formula	symmetry	system	theory	remark	calculated VBM–CBM gap [eV]	expt.
As₂Rb₂Si	Ibam	-	evGW0	-	2.36	-
FrPdTe	C2/m	-	HSE	-	0.00	-
Th3P4-type Nd₃Te₄	-	-	optB86b-vdW	4f levels left out	0.00	-
MgSc3Ir2	P4/mmm	-	HSE	-	0.00	-
CdMgSe₆Zn₄	P3m1	uniaxial [11̄00] strain of -2.25%, laterally clamped	HSE	-	1.97	-
La₃O₄ScSe₄	C2	-	HSE	-	1.24	-
Cu₃F₁₂P	Im3̄m	-	r²SCAN	-	0.00	-
borcarite (Ca₄Mg[B₄O₆(OH)₆](CO₃)₂)	-	-	HSE	-	6.74	-
Nb2SnTe6	C2/m	-	HSE	-	0.00	-
MgNa₂O₈P₂Sr	C2/c	-	HSE	-	7.12	-
K6OTe2	P-3m1	-	HSE	-	2.65	-
cesium hexachloroselenate(IV) (Cs₂SeCl₆)	Fm3̄m	-	GW (G₀W₀@r²SCAN)	-	4.31	-
CaCoMnSi₂	I4̄m2	-	r²SCAN	-	0.00	-
ferric orthophosphate (FePO₄)	C222₁	-	r²SCAN+U	-	3.11	-
AlAs₂BaCu	I4̄m2	-	r²SCAN	doubtful: the gap is so narrow that the bands may be crossed or inverted	0.09	-
CoTa(110) slab	Cmcm	film thickness 8.5 Å	r²SCAN	-	0.00	-
Ag₄AsIn₃O₃₂Se₈	C2/m	-	r²SCANh	-	2.84	-
Ga₉Ir₂Sr₃	Immm	-	r²SCAN	-	0.00	-
InTa₃	P4/mmm	uniaxial [001] strain of +2.4%	HSE12s	-	0.00	-
BaO₉Si₄	P6̄c2	-	DD-RSH-CAM with spin-orbit coupling	-	8.60	-
cadmium monoxide (CdO)	Fm3̄m	biaxial ε∥ = +1.6%, (001) plane	WC	-	0.00	CdO (Fm-3m): optical gap = 2.29 eV (polycrystal, direct, Burstein-shifted, electron concentration 0.9 to 1.6e20 cm-3, photocurrent quantum yield spectra)
Rb₂SnTe₄Zn₂	C2/m	-	HSE	-	0.99	-
Ba₂O₅Re	Pnma	-	HSE	-	1.34	-
alabandite (manganous sulfide)	-	structure from r2SCAN relaxation	r²SCAN0	-	4.13	-
triclinic nickel(II) metavanadate	-	-	HSE	-	3.16	-
CuO₇V₂Zn	C2	-	r²SCAN	-	1.28	-
cadmium hexafluorozirconate (CdZrF₆)	Fm3̄m	-	r²SCAN	-	6.84	-
CsEuO₂	P6₃/mmc	-	HSE	-	3.11	-
BaTi2O5	C2	-	HSE	-	3.68	optical gap = 3.4 eV (roughly, at an unstated temperature, from the optical absorption edge, on a single crystal)
CdHgOTe	P4̄	biaxial ε∥ = -0.75%, (001) plane	HSE	-	0.00	-
MgNb4VO12	P1	-	r²SCAN+U	-	0.54	-
ClK₂O₆Y	Fm3̄m	-	DD-r²SCANH+SOC	-	3.98	-